r2SCAN predicts that Np4PuS10 in I4/m has a theoretical lowest direct bandgap of 0.49 eV and a theoretical band gap in the presence of spin-orbit coupling of 0.39 eV.
HSE06 gives orthorhombic PdTl2Br3Cl in Amm2 a theoretical lowest direct bandgap of 2.18 eV, a theoretical band gap in the presence of spin-orbit coupling of 1.48 eV and a theoretical Eg^dir (with SOC) of 2.10 eV.
HSE06 gives rhombohedral EuMnC2O6 in R-3 a theoretical lowest direct bandgap of 3.08 eV.
HSE06 predicts that delafossite FeAgO2 in R-3m has a theoretical lowest direct bandgap of 2.74 eV. In the lab, it shows an optical gap of 1.82 eV (3-layer polytype, powder, diffuse reflectance).